| compound | space group | case | observed | method | remark | result |
|---|---|---|---|---|---|---|
| orthorhombic AgGaS2 | No. 33 | (010)-oriented surface, 4.0 Å film | - | HSE06+BSE | - | lowest direct exciton binding energy 1.370 eV; first bright exciton energy E_X 2.191 eV |
| monoclinic InV3O9 | No. 15 | (101)-oriented surface | - | r2SCAN | on (101), nearest to O | r²SCAN barrier height ΔE‡ for dissociating adsorbed H2 1.63 eV; activation barrier E_a for dissociative adsorption of H2(g) calculated with the r2SCAN functional 1.478 eV; H2 dissociation TS energy (r2SCAN) 1.48 eV |
| MgAu2Zn | P4/mmm | - | - | r2SCAN | - | Drude plasma energy ħΩ_p 8.82 eV; rms Fermi velocity ⟨v_F²⟩^(1/2) 14.1 ×10⁵ m/s; figure of merit ρ_0λ 9.13 ×10⁻¹⁶ Ω m²; ω_p,min 8.72 eV; max. plasma freq. 8.87 eV; ρλ product along the best axis 8.98 ×10⁻¹⁶ Ω m² |
| orthorhombic BaH2 | - | at 300 K | - | r2SCAN | - | a-axis lattice thermal conductivity of a single 100 nm grain 3.7 W/m·K; b-axis lattice thermal conductivity of a single 100 nm grain 4.3 W/m·K; single-grain lattice thermal conductivity κ_l (c axis, 100 nm grain) 3.7 W/m·K |
| ScTi3 | P63/mmc | - | - | r2SCAN | - | shear modulus 44.9 GPa; Young's modulus of elasticity 115 GPa; Poisson coefficient 0.28; ρ 4.15 g/cm3; modulus of hydrostatic compression 87.6 GPa; elastic anisotropy (universal index) 0.05 |
| Ba2SrTi3O9 | Cm | - | - | TPSS | - | computed band-gap energy 2.19 eV |
| tetragonal Lu5Se4O | No. 139 | - | - | SOGGA11 | - | DOS within ~0.2 eV of E_F 0.465 states/eV per atom |
| RbICl2 | P63/mmc | - | RbICl2 (Pnma): formation enthalpy -1.273 eV/atom (powder, reaction calorimetry with aqueous silver nitrate) | SOGGA11 | - | ΔH_f -1.03 eV per atom |
| marcasite RuP2 | - | (110)-oriented surface, outermost layer P, subsurface P and 2 Ru | - | r2SCAN | - | surface energy σ 2.01 J m⁻² |
| ilmenite-type MgGeO3 | - | - | bulk modulus 187 GPa (ilmenite, powder, isothermal, K' assumed 4, cubic anvil press XRD) | r2SCAN+rVV10 | - | bulk modulus 192 GPa |
| trigonal AgRhMo2O8 | No. 164 | - | - | r2SCAN | - | average Bader volume of Ag 18.5 Å3; average Bader volume of Rh 11.4 Å3; average Bader volume of Mo 11.2 Å3; average Bader volume of O 15.5 Å3 |
| Sr3PCl3 | Pm-3m | - | - | LDA | - | min. optical phonon freq. at Γ (imag. as negative) 56.34 cm^-1 |
| triclinic V4AlZn5 | No. 1 | - | - | r2SCAN | - | Debye characteristic temperature from elastic data 329.7 K |
| tetragonal PtScTe | No. 129 | - | - | r2SCAN+rVV10 | - | ρ 9.50 g/cm3; energy relative to competing phases 211 meV atom⁻¹; E_coh 5.37 eV per atom; total density of states (TDOS) at E_F 0.29 per eV per atom |
| tetragonal Nd10S19 | No. 86 | P atom occupying a S lattice site, site 8g at 0.08 0.61 0.75, in the growth that favours it most | - | r2SCAN with HSE06 band edges | further charges may be stable | formation energy with the Fermi level at midgap 1.40 eV |
| MnP-type NiGe | - | - | - | PBEsol+DMFT | - | largest long-lived d-shell local moment in the paramagnetic state 0.038 μ_B; maximum instantaneous local moment of a d shell 0.985 μ_B; mass enhancement factor 1.157 |
| tetragonal Y5Si3 | No. 140 | - | - | r2SCAN | - | density of states at the Fermi level 0.93 per eV per atom |
| half-Heusler MnIrSb | F-43m | (110) surface, ending in MnIrSb over MnIrSb | - | r2SCAN | - | surface energy σ 1.30 J m⁻² |
| trigonal RbLiUBr6 | No. 163 | - | - | r2SCAN+U | - | electron effective mass in the ab plane 18 m_e |
| triclinic Co3(P2O7)2 | No. 2 | - | - | r2SCAN+U | - | cell volume per atom 12.5 Å^3/atom |
| orthorhombic Mg2TaN3 | No. 36 | - | - | r2SCAN | - | computed band-gap energy 3.42 eV |
| orthorhombic CsTbZnSe3 | No. 63 | Zr atom occupying a Tb lattice site, in the growth that favours it most | - | r2SCAN+rVV10 with HSE06 band edges | - | formation energy with the Fermi level at midgap 0.04 eV |
| La4RhSn8 | Pmm2 | - | - | r2SCAN | - | Sn 5s electron count per atom (filled states) 1.4; centroid of the occupied Sn 5s PDOS (E_F = 0) -7.00 eV; Sn 5p electron count per atom (filled states) 2.6; centroid of the occupied Sn 5p PDOS (E_F = 0) -2.07 eV |
| Nb2Fe3Ir | P63/mmc | - | - | r2SCAN | - | imaginary part of the dielectric constant due to interband transitions at 0.5 eV 143; imaginary part of the dielectric constant due to interband transitions at 0.75 eV 94; imaginary part of the dielectric constant due to interband transitions at 1 eV 59; imaginary part of the dielectric constant due to interband transitions at 1.25 eV 46; imaginary part of the dielectric constant due to interband transitions at 1.5 eV 35; imaginary part of the dielectric constant due to interband transitions at 2 eV 28 |